According to r2SCAN, TaWMoP₃ [P-6] has a calculated band gap of 0.0 eV.
Experiment gives Sb2O3 (Fd-3m) an optical gap of 4.0 eV (roughly, for indirect transitions, at an unstated temperature, by optical measurements). According to HSE06, antimony trioxide [Iba2] has a calculated band gap of 3.0 eV.
According to HSEsol, CuBiPCl [P3m1] has a calculated band gap of 1.2 eV.
At the PBEsol level, Ti₂Ir₃Pt₃B₂ [P4mm] shows a calculated band gap of 0.0 eV.
At the PBEsol level, GaB₂N₂P [I-4m2] (under biaxial strain of +3.6% in the (001) plane) shows a calculated band gap of 0.8 eV.
According to DD-r²SCANH with spin-orbit coupling, Li₂CuAlAs₂ [Ibam] has a calculated band gap of 1.3 eV.
According to HSE06, BaAgCuO₄ [Amm2] has a calculated band gap of 2.5 eV.
Experiment gives BaAg2SiS4 (I-42m) a band gap of 2.2 eV (powder, diffuse reflectance). According to r²SCAN+rVV10, BaAg₂SiS₄ [I-42m] has a calculated band gap of 1.4 eV.
At the HSE06 level, BaHgS₂ [Pmc2₁] shows a calculated band gap of 2.0 eV.
Experimentally, unstrained ScNiSb (F-43m) has a band gap of 0.38 eV (Arrhenius fit of resistivity). At the GW (G0W0@PBEsol) level, half-Heusler ScNiSb [F-43m] (+0.5% biaxial strain in the (111) plane) shows a calculated band gap of 0.6 eV.
At the r2SCAN level, Hf₂N₂S [P-3m1] shows a calculated band gap of 1.2 eV.
At the r²SCAN+rVV10 level, HgInCl₄ [P-1] shows a calculated band gap of 3.1 eV.
At the HSE06 level, CuBeGaTe₃ [C222₁] shows a calculated band gap of 1.7 eV.
At the r2SCAN level, TaNi2 [I4/mmm] shows a calculated band gap of 0.0 eV.
At the HSE06 level, LiTaNF₃ [P1] shows a calculated band gap of 4.5 eV.
At the DD-r²SCANH level, lithium scandium pyrophosphate [P2₁] shows a calculated band gap of 9.7 eV.
According to HSE06, RaThF6 [R-3] has a calculated band gap of 9.0 eV.
According to PBE+D3, antifluorite Li2Te [Fm-3m] (remark: doubtful) has a calculated band gap of 1.9 eV.
At the DD-r²SCANH with spin-orbit coupling level, Ba₂SrCl₆ [P-3m1] shows a calculated band gap of 8.5 eV.
According to HSEsol, CsBi2Br7 [Pnma] has a calculated band gap of 3.2 eV.
According to LDA, a (101) thin film of Th₂Ag (about 9 Å thick, with mercury in place of the outermost silver) has a calculated band gap of 0.0 eV.
Experimentally, unstrained NaF (Fm-3m) has a band gap of 11.5 eV (approximate). According to HSE06@PBE, rock-salt sodium fluoride (uniaxially strained by +2% along [111], zero transverse strain) has a calculated band gap of 8.3 eV.
According to SCAN, Ga₄P₃N [P-43m] (remark: doubtful: so small a gap may close between the k-points) has a calculated band gap of 0.1 eV.
In the lab, unstrained TaB2 (P6/mmm) shows a band gap of 0 eV (metallic, no gap). At the PBEsol+SOC level, AlB2-type tantalum diboride [P6/mmm] (under +3.6% shear between [1-100] and [0001]) shows a calculated band gap of 0.0 eV.
At the HSE06 level, potassium trichlorostannate [R3c] shows a calculated band gap of 4.2 eV.
At the r²SCAN+U level, cobalt metaborate [P2₁/c] shows a calculated band gap of 3.4 eV.
According to r2SCAN, TiSiC₂ [P3m1] has a calculated band gap of 1.2 eV.
According to HSE06, TlAlTe₂ [I-4m2] has a calculated band gap of 0.9 eV.
At the HSE06@PBE level, BeZnSeTe [R3m] shows a calculated band gap of 2.3 eV.
At the PBE level, MnFe₄Pt₂Co₃ [Pm] shows a calculated band gap of 0.0 eV.
According to G0W0 with spin-orbit coupling, SrCaTi₂O₆ [Ama2] has a calculated band gap of 3.9 eV.
At the r2SCAN level, a sheet of Sn2S3Se shows a calculated band gap of 1.4 eV.